Calculated properties

With r2SCAN with the gap of HSE06, with independent particles, we obtain for PbPtO2 (Imma) an extinction coefficient κ of the film at a wavelength of 248 nm of 1.85 and a 248 nm refractive index (RI) of the film of 2.54.

Calculations on the (130) surface plane of Ti3GaO (Cmcm, no. 63) with RPBE yield a RPBE-calculated hydrogen adsorption energy ΔE_H* of -1.03 eV.

With r2SCAN, we obtain for PbFCl-type GdOCl (+1.5% uniaxial strain parallel to [001]) a volume per atom of 18 Å³/atom.

Calculations on NaBC6H3F5 (P2_1, no. 4) with r2SCAN+rVV10 (remark: without LO-TO splitting) yield a highest phonon wavenumber at q = 0 (without LO–TO splitting) of 2413 cm⁻¹.

With r2SCAN+U, we obtain for MoO2 (Pnma, no. 62) a largest atomic magnetic moment of 1.24 μB, a magnetisation μ0M of 0.65 T, an abs(P(EF)) of 100 % and an energy by which FM order is favored over the best competing order of 22 meV per magnetic atom.

Calculations on BaIn2O4 (P2_1/m, no. 11) ((100)-plane biaxial strain: +0.8%) with TPSSh yield a calculated energy band gap of 3.2 eV. In the lab, unstrained BaIn2O4 (monoclinic, P21/c) shows a band gap of 2.8 eV (powder, diffuse reflectance).

Calculations on Ni2InS3 (P-3m1, no. 164) with r2SCAN yield a Ni–S nearest-neighbor distance of 2.23 Å and an In–S nearest-neighbor distance of 2.72 Å.

Calculations on CaCuMg14O16 (P4/mmm, no. 123) with r2SCAN yield a Mg–O nearest-neighbor distance of 2.00 Å, a Cu–O nearest-neighbor distance of 2.11 Å and a Ca–O nearest-neighbor distance of 2.14 Å.

With r2SCAN, we obtain for Ca2BiSbO6 (P2_1/m, no. 11) an energy above hull (E_hull) of 93 meV/atom, a cohesive energy of the solid of 4.79 eV atom⁻¹, a mass density of 6.13 g/cm³ and a SOC-corrected formation energy of -2.129 eV atom⁻¹.

Calculations on CoFeN2 (R3m, no. 160) with r2SCAN yield an average Bader volume per Co atom of 9.3 Å^3, an average Bader volume per Fe atom of 9.1 Å^3 and an average Bader volume per N atom of 11.2 Å^3.

With an estimate of Ce³⁺'s light (PBEsol ΔSCF and a learned potential's force constants), we obtain for Lu2Sn2O7 (Fd-3m) an estimated ΔE_Stokes(Ce³⁺) of 0.38 eV and an estimated spectral width of each of the two luminescence bands of trivalent cerium at 300 K of 274 meV.

With GW (G0W0@PBE), we obtain for KBiHfTiO6 (F-43m, no. 216) a calculated smallest valence-to-conduction band gap at the same k-point of 1.797 eV.

With r2SCAN, we obtain for CaPt2Al2 (P4/nmm, no. 129) an imaginary part of the interband dielectric function at 3 eV of 6.6 and an imaginary part of the interband dielectric function at 5 eV of 6.4.

With r2SCAN shifted to the HSE06 gap, we obtain for Na3Cd2SbO6 (C2/m, no. 12) a direct absorption onset at α = 1 μm⁻¹ of 3.84 eV, a calculated absorption onset relative to the band gap of 0.69 eV, a direct absorption onset at α = 10 μm⁻¹ of 4.54 eV, an α_dir(589 nm) of 0.00 per μm and a theoretical maximum power conversion efficiency of a 0.5 μm thick solar cell from direct absorption of 0.6 %.

With r2SCAN+SOC, we obtain for positive charge carriers (holes) in ordered Cs0.5Li0.5F (C2/c, no. 15) (remark: The holes are so heavy that they may hop rather than move in bands, which the calculation assumes) a Seebeck coefficient (1e+18 cm⁻³ doping, 600 K) of 889 μV/K, a Seebeck coefficient (1e+19 cm⁻³ doping, 600 K) of 690 μV/K, a Seebeck coefficient (1e+20 cm⁻³ doping, 600 K) of 492 μV/K and a Seebeck coefficient (1e+21 cm⁻³ doping, 600 K) of 295 μV/K.

Calculations on C5H6CdCl3N3O2 (C2/c, no. 15) with r2SCAN+SOC yield a spin-orbit-induced spin splitting in the valence band of 0.00 meV, a spin-splitting parameter α of the valence band of 0.00 eV Å, a spin-orbit-induced spin splitting in the conduction band of 0.00 meV and a conduction-band spin-splitting constant α of 0.00 eV Å.

With r2SCAN+U, we obtain for NiCoIr2O6 (I4_1/amd, no. 141) (remark: the magnetic order is undecided) a magnetic moment of 0.3 μB per atom.

Calculations on Y2ZnGa (P4/mmm, no. 123) with r2SCAN yield a ratio of absorption cross-section to particle volume for a small sphere suspended in water at wavelengths of 400 to 700 nm of 14 μm²/μm³ and a ratio of absorption cross-section to particle volume for a small sphere suspended in water at wavelengths of 700 to 1350 nm of 3.5 μm²/μm³.

Calculations on CsRb2TcO4 (I-4, no. 82) with r2SCAN+rVV10 (remark: doubtful: it relaxed to a cell whose proportions differ from the given one's by over 8%) yield a calculated smallest valence-to-conduction band gap at the same k-point of 1.655 eV.

With r2SCAN+U, we obtain for BaCo(CO3)F2 (P6_3, no. 173) a me* (DOS) of 15 m_e, a conduction band effective density of states Nc at 300 K of 1.4e+21 cm^-3, a spacing of the two lowest conduction bands in the spin channel of the CBM of 0.00 eV, a hole effective mass of 18 m_e, a m*_DOS,h of 18 m_e and an effective density of states for holes at T = 300 K of 1.9e+21 cm^-3.

With r2SCAN, we obtain for CaBiO3 (R3, no. 146) a valence-band separation Ev1 − Ev2 of 0.86 eV.

With CHGNet 0.3.0 (machine-learned potential), we obtain for Mo7Co6 (R-3m) (+4.5% uniaxial strain along [1-100], other dimensions held) a strain energy of 21.01 meV/atom and a uniaxial stress σ (positive in tension) of 11.03 GPa.

Calculations on LaMoO4F (C2/m, no. 12) with r2SCAN yield an electron effective mass in a direction tilted 14 degrees from the a axis of 1.5 m_e, a me* along b of 1.6 m_e and an electron effective mass along a direction 14° from the reciprocal axis c* of 2.0 m_e.

Calculations on Y2PtNi (P4/mmm) with r2SCAN (remark: doubtful) yield a mean Fermi velocity ⟨vF⟩ of 6.358 10⁵ m/s.

With HSE06, we obtain for Ca5YbO6 (C2/m) a calculated direct band gap of 1.42 eV, a calculated electronic band gap Eg with SOC included of 0.85 eV and a calculated smallest direct gap including spin–orbit coupling (SOC) of 0.85 eV.

With PBEsol, we obtain for K2AgI2Br (Immm, no. 71) (keeping the K2NaI2Br lattice) a min. optical phonon freq. at Γ (imag. as negative) of -60.61 cm⁻¹, a relative permittivity εr (electronic contribution, averaged over directions) of 3.607 and a n_avg (long-wavelength limit, mean over directions) of 1.899.

With r2SCAN+SOC, we obtain for free carriers (electrons) in Nb2NiRuSn2 (I-42d, no. 122) (remark: The undoped crystal's own electrons and holes change the coefficient by 10 μV/K or more up to 10¹⁹ per cm³ at 600 K and up to 10²⁰ at 900 K, and the second set's often at heavier doping and lower temperature too. Those values hang on the gap, and on giving electrons and holes the same relaxation time. HSE06 gives these bands a gap of 0.58 eV) a Seebeck coefficient (1e+18 cm⁻³ doping, 300 K) of -522 μV/K, a Seebeck coefficient (1e+19 cm⁻³ doping, 300 K) of -326 μV/K, a Seebeck coefficient (1e+20 cm⁻³ doping, 300 K) of -148 μV/K and a Seebeck coefficient (1e+21 cm⁻³ doping, 300 K) of -43 μV/K.

Calculations on TiFeCo2 (P4/mmm, no. 123) with r2SCAN yield a L* of 79, a redness (a*) of 1, a b* of -1 and a C* of 1.

With r2SCAN, we obtain for Sr2Cu3O4I2 (I4/mmm) a Weiss constant θ of -147 K.

With r2SCAN, we obtain for the (021) surface plane of ZrBi (Cmcm, no. 63) (outermost layer Bi, subsurface Zr and Zr) a mean in-plane tensile surface stress of 0.5 N/m.

With r2SCAN+rVV10, we obtain for Tl5GeTe4Br2 (Amm2, no. 38) an E_form of -0.4 eV atom⁻¹.

With HSE06, we obtain for Rb2NpO4 (I4/mmm) a calculated energy band gap of 3.5 eV.